- AgGaTe3Zn (C2221, no. 20): r2SCAN+rVV10 cell volume per atom 29.4 Å³/atom
- ordered HgSe0.5Te0.25S0.25 (P3m1, no. 156), (1,1) superlattice: Stillinger-Weber (force field) cell volume per atom 28.6 Å³/atom
- BaC2F2MgNa2O6 (P-3m1, no. 164): DFT-HSE06 cell volume per atom 12.3 Å³/atom
- ordered Hf0.5Ti0.5Ru (P4/mmm, no. 123): DFT-r2SCAN cell volume per atom 15.7 Å³/atom
- BiLi4SbTl2 (R-3m, no. 166): DFT-PBE cell volume per atom 22.6 Å³/atom
- BaSb (C2/m, no. 12): r2SCAN+rVV10 cell volume per atom 39.5 Å³/atom
- CsAu (Pm-3m), at 1.5 GPa: LDA+SOC cell volume per atom 31.2 Å³/atom [experimental value: CsAu (Pm-3m) at ambient pressure: volume = 38.71 Å³/atom (diffraction)]
- CuNiSn8 (C222): DFT-PBEsol cell volume per atom 22.7 Å³/atom
- zinc-blende CdSe (F-43m): revPBE+D3(BJ) cell volume per atom 28.9 Å³/atom [experimental value: CdSe (P63mc): volume = 28.05 Å³/atom (diffraction)]
- Al2PSb (P-4m2), +1.2% uniaxial strain along [110]: PBEsol+D3(BJ) cell volume per atom 23.9 Å³/atom
- SrTl5 (P-62m, no. 189): DFT-r2SCAN cell volume per atom 30.8 Å³/atom
- Co5NaO8 (R-3m, no. 166): DFT-PBE cell volume per atom 9.9 Å³/atom
- BaCoH8Mg2 (R-3m, no. 166): r2SCAN+rVV10 cell volume per atom 9.9 Å³/atom
- wurtzite MgSe (P63mc), at 4.5 GPa: DFT (LDA) cell volume per atom 23.5 Å³/atom
- ordered Mg0.5Zn0.5O (R-3m, no. 166), -0.75% (11-20) biaxial strain: PET-OMAD-S (machine-learned potential) cell volume per atom 9.4 Å³/atom
- Br6CaPb2 (P-62m, no. 189): DFT-r2SCAN cell volume per atom 28.6 Å³/atom
- GaS2SbTe (Imm2, no. 44), under 4 GPa pressure: PET-OMAD-S (machine-learned potential) cell volume per atom 25.1 Å³/atom
- Al2CaSi2 (P-3m1, no. 164): PET-OMAD-S (machine-learned potential) cell volume per atom 20.6 Å³/atom [experimental value: volume = 21.11 Å³/atom (diffraction)]
- Ba2Gd2Sn3Te8 (P2, no. 3): r2SCAN+rVV10 cell volume per atom 36.3 Å³/atom
- Tb3S4 (I-43d): DFT-r2SCAN cell volume per atom 20.6 Å³/atom
- F2La3Si3 (Amm2, no. 38): r2SCAN+rVV10 cell volume per atom 20.7 Å³/atom
- CsCl-type MgPd (Pm-3m), +2% biaxial strain in the (001) plane: RPBE cell volume per atom 16.7 Å³/atom [experimental value: unstrained MgPd (Pm-3m): volume = 15.78 Å³/atom (diffraction)]
- AlGaO3 (R32, no. 155), -2.4% (10-10) biaxial strain: PBE+SOC cell volume per atom 9.1 Å³/atom
- B20 NiSi: DFT-r2SCAN cell volume per atom 11.1 Å³/atom [experimental value: NiSi (Pnma): volume = 12.09 Å³/atom (diffraction)]